AlAsGaInSb2 (space group Pm) by DFT (PBEsol) → atomic volume 29 A^3/atom
Br2F2Hf (space group P4/mmm) by r²SCAN+rVV10 → mass per unit volume 4.19 g/cm3, decomposition energy (negative if stable) 103 meV per atom, cohesive energy (E_coh) 5.03 eV per atom
Li5O5Sb (space group C2/m) by r2SCAN meta-GGA → magnetization M 0.0 μB per atom
Hg4O (space group Pmma) by r²SCAN+rVV10 → spectral width of the transparent region above the lowest plasmon frequency 0.02 eV, photon-energy span of the hyperbolic band 0.25 eV, C* 3, lightness index L* 77, red–green coordinate a* -2, b* value -1
stannite-type Cu2HgSiTe4 by MACE-MPA-0+D3(BJ) (machine-learned potential) → G_VRH 18.75 GPa, VRH-averaged elastic modulus E 50.32 GPa, elastic stiffness c11 69.19 GPa, elastic stiffness c12 45.83 GPa, elastic stiffness c13 44.58 GPa, elastic stiffness c33 68.34 GPa
Br6MgZr2 (space group P-3m1) by r²SCAN+rVV10 → mass per unit volume 5.02 g/cm3, decomposition energy (negative if stable) 14 meV per atom, cohesive energy (E_coh) 4.08 eV per atom
CaPb2Bi2 (space group P-3m1) by PET-OMAD-S (machine-learned potential) → E_form -0.2 eV per atom
BiBr3 (space group Cmc21) by r²SCAN+D4 → mass per unit volume 5.73 g/cm3, decomposition energy (negative if stable) 19 meV per atom [expt.: BiBr3 (P21/c): density 5720 kg/m³ (298 K)]
Br7GeP (space group R3m) by r²SCAN+rVV10 → mass per unit volume 3.30 g/cm3, decomposition energy (negative if stable) 49 meV per atom, cohesive energy (E_coh) 2.50 eV per atom
Pb3TiO6 (space group P4bm) by r2SCAN meta-GGA → E_form -1.8 eV per atom
BiClO4Y4 (space group C2/m) by r²SCAN+rVV10 → magnetization M 0.0 μB per atom
CuLiMgSi (space group F-43m) by DFT (PBE) → mass per unit volume 3.65 g/cm3, decomposition energy (negative if stable) 68 meV per atom, cohesive energy (E_coh) 2.97 eV per atom, DOS(EF) 0.13 per eV per atom
Rb2TlSbCl6 (space group Fm-3m) by PET-OMAD-S (machine-learned potential) → atomic volume 35 A^3/atom
beta-OPPrZn by DFT (PBE) → mass per unit volume 5.71 g/cm3, decomposition energy (negative if stable) -79 meV per atom
KHgBi (space group P63mc), no spin by HSE06 hybrid DFT → atomic volume 38 A^3/atom
AgBr4Mn (space group P21/c) by r²SCAN+U+rVV10 → largest atom-resolved magnetic moment 4.53 μB, volume magnetization μ0M 0.00 T, E(lowest non-FM order) − E(FM) -4 meV per magnetic atom
fluorite-type NiSi2, at a pressure of 20 GPa by DFT (PBEsol) → DOS within ~0.2 eV of EF 0.283 states/eV per atom, Fermi velocity averaged over the Fermi surface 5.910 10⁵ m/s, Drude plasma energy ħω_p averaged over directions 5.309 eV, ⟨ρλ⟩ (orientational average) 13.39 10⁻¹⁶ Ω m² [expt.: NiSi2 (Fm-3m) at ambient pressure: plasma energy 4.6 eV (Drude fit to optical constants)]
Al2BaS4 (space group Ama2), start: r²SCAN by GW (G0W0@r²SCAN) → computed bandgap energy 5.6 eV [expt.: Al2BaS4 (cubic, Pa-3): band gap 4.1 eV]
1T-TaS2 (space group P-3m1), sheet, 4 layers by PBE+D3(BJ) → cleavage energy 0.6 J/m^2
Al5As3P2 (space group Cm), Te_As (site 3 of 3), 1 out of 9 by DFT (PBE) → substitution energy E_sub 1.3 eV
Mo2N4TiZr (space group P4mm) by r2SCAN meta-GGA → mass per unit volume 7.695 g/cm3, mean nearest-neighbor separation 2.166 Å, a 3.050 Å, c-axis length 8.976 Å, average distance from the Mo site to its 6 nearest neighbors 2.191 Å
solid solution of 45 mol% GaP in AlP, Be-doped at a level of 10^20.3 cm⁻³, grown under hydrogen (10^−1 bar, 950 °C, anion share 0.6) and thermally annealed at 475 °C by VASP (PBEsol with hybrid band edges) (remark: in holes, at the solubility limit) → doping limit in cm⁻³ (log10) 18.13
rock salt PbSe, at a pressure of 8 GPa by DFT (PBE) (remark: doubtful) → mean linear thermal expansivity at 300 K 9.440 ppm/K, mean Gruneisen parameter ⟨γ⟩ (300 K) 1.480 [expt.: PbSe (Fm-3m) at ambient pressure: linear thermal expansion coefficient 19.4 10⁻⁶/K (295 K); PbSe (NaCl type, Fm-3m) at ambient pressure: Grüneisen parameter 1.65]
GeN2Zn (space group R-3m), -2.4% equibiaxial strain in (0001) by DFT (PBEsol) → atomic volume 9 A^3/atom [expt.: unstrained GeN2Zn (Pna21): volume 11.40 Å³/atom (diffraction)]